DFT results

| compound | symmetry | case | functional | remark | result | measured |
|---|---|---|---|---|---|---|
| Na2NiFe2O5 | P21/m, no. 11 | double counting: following, kelvin: 600 | PBEsol+DMFT at 600 K | - | share of the density of states projected onto magnetic ions at the poorer gap edge in dynamical mean-field theory (0 if there is no gap or a wide band sets it) 39 % | - |
| CaGeN2 | I-42d | - | r²SCAN | - | enthalpy of formation -0.76 eV/atom | - |
| ordered TlI1.5Br0.5 | P4/nmm, no. 129 | - | r2SCAN+rVV10 | - | net magnetic moment μ 0.00 μ_B/atom | - |
| ordered LaOBr0.5Cl0.5 | P4mm, no. 99 | - | r²SCAN | - | r2SCAN Boltzmann-transport lattice thermal conductivity κ_l along the best-conducting direction at room temperature 5.45 W/(m K); κ-weighted median phonon MFP (r2SCAN, BTE, 300 K) 14.3 nm; lattice contribution to the thermal conductivity at room temperature (directional average, single isotope per element, r2SCAN + BTE) 4.06 W/(m K); 4ph scattering rate Γ_4ph normalised by the total rate for heat-carrying modes at room temperature (BTE with r2SCAN force constants) 8 % | - |
| IrCuAl3 | P3m1, no. 156 | - | GGA-PBEsol | - | volume 15.2 Å^3/atom | - |
| Tl2TeBr6 | I4/m | - | r2SCAN+rVV10 | - | volume 32.4 Å^3/atom | Tl2TeBr6 (P4/mnc): volume 33.10 Å³/atom (diffraction) |
| Li2BeSe2 | P-4m2, no. 115 | - | HSE | - | computed minimum direct energy gap 3.50 eV | - |
| orthorhombic sodium tetrafluoroborate | - | - | HSE06, of the electrons alone, at long wavelengths | - | birefringence magnitude 0.007; refractive index (RI) 1.300 | refractive index 1.3068 (orthorhombic, at 589 nm, greatest principal value) |
| Pd3Pb2Se2 | R-3m, no. 166 | - | GGA-PBEsol | - | net magnetic moment μ 0.00 μ_B/atom | - |
| SrIr2Ge2 | I4/mmm, no. 139 | - | r²SCAN | - | enthalpy of formation -0.72 eV/atom | - |
| LiSbSi2O6 | Pbcn, no. 60 | - | r²SCAN | - | ρ 3.65 g/cm^3; E_compound − E_competing phases 27 meV per atom; cohesive energy of the solid 5.56 eV/atom | - |
| CuAl5 | P2/m, no. 10 | - | MACE-MPA-0 (machine-learned potential) | - | bulk elastic modulus 85 GPa | - |
| AcPdGe3 | I4mm, no. 107 | - | r²SCAN | - | volume 21.2 Å^3/atom | - |
| LiGa | Fd-3m | -3% biaxial strain in the (001) plane | r²SCAN | without LO-TO splitting | top zone-centre optical mode 386 cm^-1 | - |
| MgAl2H8 (magnesium alanate) | P2, no. 3 | - | vdW-DF-cx | - | ρ 1.40 g/cm^3 | MgAl2H8 (P-3m1): density 1.1 g/cm³ |
| ordered Cs0.2Li0.8Br0.2Cl0.8 | Amm2, no. 38 | - | r²SCAN | - | maximum thickness-mode coupling k_t² for longitudinal bulk acoustic waves 9.1 %; piezoelectric charge coefficient d_33 along the direction of its maximum 21.4 pC/N; maximum longitudinal piezoelectric stress coefficient 0.40 C/m2; max. clamped-film piezoelectric constant e31,f 0.35 C/m2; maximum piezoelectric voltage constant g_33 355.3 mV m/N; maximum energy harvesting figure of merit e31,f²/ε 2.2 GPa | - |
| Li2FeSiO4 (lithium iron silicate) | P2/c, no. 13 | - | r2SCAN+U | - | ρ 4.09 g/cm^3; E_compound − E_competing phases 135 meV per atom | - |
| CrVMo2O6 | R3 | - | r2SCAN+U | - | ρ 5.92 g/cm^3 | - |
| Mn2WO6 | P312, no. 149 | - | r2SCAN+U | - | ρ 6.52 g/cm^3; E_compound − E_competing phases 49 meV per atom | - |
| BaAl4 | I4/mmm, no. 139 | - | GGA-PBE | - | mean density of states in a window of roughly ±0.2 eV centred on E_F 0.268 states/eV per atom | - |
| GaAl3O6 | R3 | gap: G0W0 | the Bethe-Salpeter equation (on r2SCAN's bands, from G0W0's gap) | - | computed energy of the lowest optically active exciton (with E_g from G0W0) 7.73 eV | - |
| KSm2Hg2Tl | P4/mmm, no. 123 | - | PBEsol, quasi-harmonic to first order | - | average linear thermal expansion coefficient at room temperature (PBEsol) 19.3 ppm/K; thermodynamic Gruneisen parameter γ_th from PBEsol at room temperature 1.39; α_V B_T (300 K, PBEsol) 2.01 MPa/K | - |
| ordered Mg0.75Cd0.25 | I4/mmm, no. 139 | - | r²SCAN | - | width of the photon-energy range with indefinite permittivity 0.00 eV; C*_ab 1; CIELAB lightness 95; CIE a* 1; b* (yellowness/blueness) 0.00; minimum plasma frequency over polarization directions 7.25 eV | - |
| Co6IrPd | Fm-3m, no. 225 | transition: Curie | PBE force theorem, mean field | - | mean-field Curie temperature from the magnetic force theorem 1271 K | - |
| AlPCl8 | F-43m, no. 216 | - | r2SCAN+D4 | - | electric field gradient V_zz at the Cl site 32.52 10²¹ V/m²; EFG asymmetry parameter η at Cl 0.00; ³⁵Cl NQR frequency 32.12 MHz; ³⁵Cl quadrupolar coupling constant C_Q 64.24 MHz | - |
| K5IO6 | Cm | - | GGA-PBE | - | computed minimum direct energy gap 1.75 eV | - |
| AgHg3 | Pm-3m, no. 221 | - | r²SCAN | - | volume 21.9 Å^3/atom | - |
| InGa2N3 | Cmc21, no. 36 | (110) face, slab thickness = 9.9 Å | PET-MAD-S 1.6 (machine-learned potential) | - | surface energy per unit area 1.71 J/m2 | - |
| TaSiC2 | R3m, no. 160 | - | GGA-PBE | - | basal-plane ρλ 16.96 10⁻¹⁶ Ω m²; product of resistivity and electron mean free path along the c direction 12.61 10⁻¹⁶ Ω m² | - |
| Ta2BTe2 | P-3m1, no. 164 | - | r2SCAN+rVV10 | - | enthalpy of formation -0.56 eV/atom | - |
| WSeTe | P-3m1, no. 164 | freestanding sheet, 1L | rev-vdW-DF2 | - | average distance from each atom to its closest neighbor 2.614 angstrom; distance between the outermost atomic planes 3.510 angstrom; a-axis lattice constant 3.416 angstrom | - |
| CsCoO2 | Cmce | - | r2SCAN+U | - | ρ 4.81 g/cm^3; E_compound − E_competing phases -34 meV per atom | - |